Within LAK, PbFe12O19 in P63/mmc is found to have a spin moment of Fe of 3.92 μB and a spin moment of O of 0.44 μB.
Within r2SCAN, B27 iron monoboride is found to have a spin moment of Fe of 2.20 μB. In experiments on it, the ordered moment is 1.1 μB (for Fe, 4 K, magnetisation).
triphylite (lithium ferrophosphate) was studied in AM05, where its spin moment of Fe equals 3.32 μB. Experiment gives it an ordered moment of 4.09 μB (olivine, orthorhombic, for Fe, quoted from earlier work).
Fe2 Ge3 in P-4c2 was studied in LDA, where its spin moment of Fe equals 0.00 μB.